Simulation summary

Task: estimate the r2SCAN + spin-orbit coupling result for Li₂Se₃Sn (space group Cc).
Answer: energy separation between the VBM and the split-off band 0.34 eV, VB spin splitting 0.00 meV, spin-splitting parameter α of the valence band 0.08 eV Å, CB spin splitting 0.00 meV and spin-splitting parameter α of the conduction band 0.09 eV Å

Q: What does r2SCAN meta-GGA give for YScRh (space group P21/m)?
A: The 450 nm reflectance is 47 %, the 550 nm reflectance is 41 %, the 633 nm reflectance is 50 % and the 650 nm reflectance is 53 %.

Task: estimate the DFT (PBEsol) result for Cs₃F₄Tl (space group R3m) (biaxially strained by +2% in the (0001) plane).
Answer: mean atomic volume 26.1 Å3/atom

Q: What does r2SCAN meta-GGA give for GeIn₂O₇Si (space group Imma)?
A: The mean atomic volume is 10.0 Å3/atom.

In experiments on AlPt (P213), the band gap is 0 eV (cubic chiral B20 (FeSi type), metallic, no gap).
Q: What does r2SCAN meta-GGA give for B20 AlPt (space group P2₁3)?
A: The theoretical bandgap energy is 0.00 eV.

Experiment gives BTa (Cmcm) a work function of 2.89 eV.
Task: estimate the r2SCAN meta-GGA result for a (111) slab of CrB-type BTa.
Answer: work function φ 4.33 eV

Task: estimate the DFT (PBEsol) result for GeK₂MgSe₄ (space group I4̄2m).
Answer: effective mass of electrons 0.50 m_0

Q: What does r2SCAN meta-GGA give for a (121) slab of MnNi₄ (space group I4/m)?
A: The specific surface energy is 2.01 J m-2.

Task: estimate the r2SCAN+rVV10 result for a film of tetragonal Ba₂ZrO₄(001) on trigonal MgI₂(0001).
Answer: work of separation per unit area 0.245 J m-2, shortest interatomic distance across the interface 3.36 Å and interface dipole Δ -0.206 eV

Task: estimate the r2SCAN+U result for O₃₂VZr₁₅ (space group P1).
Answer: volumetric mass density 5.69 g/cm^3 and energy relative to competing phases 17 meV atom⁻¹

Task: estimate the r2SCAN meta-GGA result for Ca₁₂InZn₅ (space group Immm).
Answer: elastic constant C44 18.1 GPa, elastic constant C55 17.5 GPa and elastic constant C66 18.7 GPa

Task: estimate the r2SCAN meta-GGA result for Co₃Si (space group P6₃/mmc).
Answer: colour parameter L* 83, CIELAB red-green coordinate a* -1, colour coordinate b* 3 and colour coordinate C* (CIELAB) 3

Q: What does r2SCAN+rVV10 give for Se₂SiSr₂Te₂ (space group P2₁/m)?
A: The hole effective mass along b is 0.28 m_0, the hole effective mass at 7° from the c axis is 0.84 m_0 and the hole effective mass mh* at 7° from the (100) normal is 0.95 m_0.

Q: What does DFT (PBEsol) give for a (010) slab of Ba₂In₄IrPd (space group Amm2) (d_slab = 6.8 Å)?
A: The work function φ is 3.12 eV.

Q: What does DFT (PBEsol) give for Cd₃Mg₂Te₅ (space group R3m)?
A: The mean atomic volume is 33.8 Å3/atom.

Q: What does r2SCAN meta-GGA give for As₂Ni₇Sn (space group I4/mmm)?
A: The mean Ni Bader volume is 11.9 Å³, the mean Sn Bader volume is 15.4 Å³ and the mean As Bader volume is 15.2 Å³.

Q: What does r2SCAN with HSE06 band edges give for Cd replacing Ag (Cd_{Ag}) in AgAuO₂ (space group P2₁/c) (remark: further charges may be stable)?
A: The (0/+1) defect level above the top of the valence band is 1.73 eV and the (0/+1) defect level below the bottom of the conduction band is 0.08 eV.

Task: estimate the r2SCAN + spin-orbit coupling result for electrons in AgCaF₆In (space group P4₂nm).
Answer: peak thermoelectric power factor per relaxation time at room temperature 3.1 ×10¹⁰ W/(m K² s), peak thermoelectric power factor per relaxation time at 600 K 8.9 ×10¹⁰ W/(m K² s) and peak thermoelectric power factor per relaxation time at 900 K 16 ×10¹⁰ W/(m K² s)

Q: What does r2SCAN meta-GGA give for Ba₂IrMgO₆ (space group Fm3̄m)?
A: The elastic constant C11 is 222 GPa, the elastic constant C12 is 90.0 GPa and the elastic constant C44 is 91.6 GPa.

Q: What does r2SCAN meta-GGA give for the (11-20) surface of Mn5FeGe3 (space group P63/mcm)?
A: The specific surface energy is 1.23 J m-2.

Task: estimate the r2SCAN + spin-orbit coupling result for F₈Mg₂SrV (space group Cmmm).
Answer: spin contribution to the magnetization 0.22 T

Q: What does r2SCAN meta-GGA give for NaSr3BiO6 (space group R-3c)?
A: The Bi–O nearest-neighbor distance is 2.11 Å, the Na–O nearest-neighbor distance is 2.44 Å and the Sr–O nearest-neighbor distance is 2.49 Å.

Q: What does r2SCAN+SOC give for MnPd4Zn3 (space group Pmmm)?
A: The near-Fermi-level density of states (DOS, window half-width ≈ 0.4 eV) is 0.254 states/eV per atom, the highest spin moment of any atom is 4.166 μB and the maximum on-site orbital magnetic moment (absolute value) is 0.012 μB.

Q: What does rVV10 give for HfPt₂S₅Se (space group P3m1)?
A: The ΔHf is -0.80 eV per atom.

Q: What does HSE06 hybrid DFT give for a (110) slab of C₅Hf₄Zr (space group I4/m) (d_slab = 10.3 Å)?
A: The work function φ is 3.79 eV.

Task: estimate the r2SCAN + spin-orbit coupling result for CrGeNi₁₄ (space group P4/mmm).
Answer: spin contribution to the magnetization 0.33 T

Q: What does r2SCAN meta-GGA give for Ir₂MgPtY₃Zn₂ (space group Amm2)?
A: The ΔHf is -0.83 eV per atom.

Q: What does r2SCAN+rVV10 give for C₁₂H₁₇ClN₂OS (space group P1̄)?
A: The effective mass of electrons is 18.00 m_0.

Task: estimate the r2SCAN meta-GGA result for Ni₃RhW (space group P2₁/m).
Answer: bulk modulus 268 GPa

Task: estimate the r2SCAN with HSE06 band edges result for Fe replacing Bi (Fe_{Bi}) in BiLaO₄ (space group C2/c) (remark: further charges may be stable).
Answer: 300 K emission peak width (FWHM) for capture of a VBM hole by the 0 charge state 0.49 eV

Task: estimate the r2SCAN+rVV10 result for BiGeLa (space group Cmcm).
Answer: imaginary part of the dielectric constant due to interband transitions at 3 eV 15 and imaginary part of the dielectric constant due to interband transitions at 5 eV 8.8

Task: estimate the r2SCAN meta-GGA result for Pd₄PtSn₁₀ (space group R3̄m).
Answer: 450 nm reflectance 63 %, 550 nm reflectance 67 %, 633 nm reflectance 63 % and 650 nm reflectance 62 %